## BaYMn2O5 (P4/nmm, Z = 2, diffraction)
Lab-measured results
volume of the unit cell: 235.4 Å³

## BaCu13 (cubic NaZn13 type, Fm-3c, Z = 8, powder XRD)
Lab-measured results
volume of the unit cell: 1614 Å³

## Ba2YCu3O7 (Pmmm, 13 atoms per cell, diffraction)
Lab-measured results
volume of the unit cell: 172.1 Å³

## SrZnF4 (scheelite, I41/a, Z = 4)
Lab-measured results
volume of the unit cell: 344.6 Å³

## C2SeS2N2 (Pnma, Z = 4, diffraction)
Lab-measured results
volume of the unit cell: 570.3 Å³

## LaPt2Ge2 (CeAl2Ga2 type, I4/mmm, 10 atoms per cell)
Lab-measured results
volume of the unit cell: 193.2 Å³

## LiOH (P4/nmm, Z = 2)
Lab-measured results
volume of the unit cell: 54.89 Å³

## H8C6SNF5 (P-1, Z = 2, 153 K, diffraction)
Lab-measured results
volume of the unit cell: 453.9 Å³

## SnPH5C6O3 (Cc, Z = 4, 293 K, diffraction)
Lab-measured results
volume of the unit cell: 787.1 Å³

## PrAgAs2 (Pnma, Z = 4, diffraction)
Lab-measured results
volume of the unit cell: 345.2 Å³

## Ta4N5 (tetragonal, I4/m, 18 atoms per cell)
Lab-measured results
volume of the unit cell: 198.4 Å³

## ErPH5CO7 (P-1, 30 atoms per cell, 293 K, diffraction)
Lab-measured results
volume of the unit cell: 311.7 Å³

## CaV2P2O10 (face-centered orthorhombic, Fdd2, 120 atoms per cell, powder X-ray diffraction)
Lab-measured results
volume of the unit cell: 1331 Å³

## SrGaSn (P63/mmc, Z = 4, diffraction)
Lab-measured results
volume of the unit cell: 334.9 Å³

## LaFeAsO (ZrCuSiAs-type tetragonal, P4/nmm, Z = 2, powder X-ray diffraction)
Lab-measured results
volume of the unit cell: 142.3 Å³

## TiCo3 (cubic, Pm-3m, Z = 1)
Lab-measured results
volume of the unit cell: 47.16 Å³

## NbSe2 (R3m, hexagonal axes, Z = 3, diffraction)
Lab-measured results
volume of the unit cell: 194.6 Å³

## Cu2H8C5N4 (Pna21, Z = 4, diffraction)
Lab-measured results
volume of the unit cell: 825 Å³

## La2O2Fe2OS2 (anti-Sr2MnO2Mn2Sb2 type, tetragonal, I4/mmm, 18 atoms per cell, 1.8 K, neutron powder diffraction)
Lab-measured results
volume of the unit cell: 290.2 Å³

## HoAlO3 (Pnma, Z = 4, diffraction)
Lab-measured results
volume of the unit cell: 203.3 Å³

## CeNi4Mn (cubic MgCu4Sn-type, F-43m, Z = 4, 17 K, neutron powder diffraction)
Lab-measured results
volume of the unit cell: 338.7 Å³

## HgI2 (Cmc21, Z = 4)
Lab-measured results
volume of the unit cell: 489 Å³

## CeMg3 (BiF3 type, Fm-3m, 16 atoms per cell, powder, X-ray Rietveld refinement)
Lab-measured results
volume of the unit cell: 408.8 Å³

## VSe2 (CdI2 type, P-3m1, 3 atoms per cell)
Lab-measured results
volume of the unit cell: 59.4 Å³

## FeBW (Pnma, 12 atoms per cell, 300 K, synchrotron powder X-ray diffraction)
Lab-measured results
volume of the unit cell: 125.6 Å³

## CeSeF (PbFCl type, P4/nmm, 6 atoms per cell)
Lab-measured results
volume of the unit cell: 119.6 Å³

## AsS (C2/c, Z = 16, diffraction)
Lab-measured results
volume of the unit cell: 811.4 Å³

## AlTh2H4 (AlTh2H4 type, I4/mcm, Z = 4)
Lab-measured results
volume of the unit cell: 380.4 Å³

## K2PtI6 (P4/mnc, Z = 2, diffraction)
Lab-measured results
volume of the unit cell: 682.1 Å³

## ErRh2Ge2 (CeAl2Ga2 type, I4/mmm, Z = 2)
Lab-measured results
volume of the unit cell: 170.5 Å³

## SiC (β, cubic, F-43m, Z = 4, 300 K)
Lab-measured results
volume of the unit cell: 82.88 Å³

## KCrO2 (R-3m, hexagonal axes, 12 atoms per cell)
Lab-measured results
volume of the unit cell: 143.4 Å³